According to DFT-HSE06, the platinum silver silicide Pt₅AgSi (P4/mmm, no. 123) has a mean atomic volume of 15.6 Å^3/atom.

According to DFT-HSE06, AlBO₄Zn (I4̄, no. 82) has a mean atomic volume of 10.2 Å^3/atom.

According to PBEsol+D3, MgO₆P₃Rb (R3, no. 146) has a mean atomic volume of 15.4 Å^3/atom.

According to PET-OMat-S (machine-learned potential), Heusler AlCo₂Ti has a mean atomic volume of 12.3 Å^3/atom.

According to r2SCAN+rVV10, Co3Pd (P-6m2) has a mean atomic volume of 11.9 Å^3/atom.

At the DFT-r2SCAN level, TiIn₂Sn intermetallic (Pmma, no. 51) shows a mean atomic volume of 22.9 Å^3/atom.

According to PET-OMat-S (machine-learned potential), Bi₃Ga₂In₃P₂ (R3m, no. 160) has a mean atomic volume of 32.0 Å^3/atom.

At the DFT-r2SCAN level, MoPt₄Cu intermetallic (C2/m, no. 12) shows a mean atomic volume of 14.7 Å^3/atom.

According to DFT-r2SCAN, LiMnO₆Te (P312, no. 149) has a mean atomic volume of 10.8 Å^3/atom.

According to DFT-PBEsol, BaMgZn intermetallic (P4/nmm, no. 129) has a mean atomic volume of 29.9 Å^3/atom.

At the DFT-r2SCAN level, huttonite (thorium orthosilicate) shows a mean atomic volume of 12.4 Å^3/atom. In experiments on it, the volume is 12.38 Å³/atom (diffraction).

At the DFT-PBEsol level, AlGa₃P₂Sb₂ (C2, no. 5) shows a mean atomic volume of 24.0 Å^3/atom.

According to DFT-r2SCAN, B₃C₃Lu (P6̄2m, no. 189) has a mean atomic volume of 10.9 Å^3/atom.

At the DFT-r2SCAN level, LiAg₂Sn intermetallic (P6₃/mmc, no. 194) shows a mean atomic volume of 18.9 Å^3/atom. Experiment gives LiAg2Sn (Fm-3m) a volume of 17.90 Å³/atom (293 K, diffraction).

According to DFT-PBEsol, GaAl3P3As (Pm) has a mean atomic volume of 21.0 Å^3/atom.

At the PET-OMat-S (machine-learned potential) level, AsCuGeTe (R3m, no. 160) shows a mean atomic volume of 25.4 Å^3/atom.

At the r2SCAN+D3(BJ) level, the niobium molybdenum selenide NbMoSe₄ (Pmma, no. 51) shows a mean atomic volume of 21.2 Å^3/atom.

At the r2SCAN+rVV10 level, AlGa₂SbTe₆ (P1, no. 1) shows a mean atomic volume of 31.9 Å^3/atom.

According to DFT-PBEsol, NaAg3ZrSe2S2 (Cmm2) has a mean atomic volume of 25.4 Å^3/atom.

At the DFT-HSE06 level, GaO₆SbSr₂ (R3̄, no. 148) shows a mean atomic volume of 12.2 Å^3/atom.

At the r2SCAN+rVV10 level, OsCl4F2 (P-1) shows a mean atomic volume of 20.1 Å^3/atom.

At the DFT-r2SCAN level, Sr₂IrIn₂ intermetallic (C2/m, no. 12) shows a mean atomic volume of 28.9 Å^3/atom.

At the rMS-RPBEl level, CaMg₂Pt₂ intermetallic (I4/mmm, no. 139) shows a mean atomic volume of 21.1 Å^3/atom.

At the DFT-r2SCAN level, CaIrF6 (Fm-3m) shows a mean atomic volume of 18.2 Å^3/atom.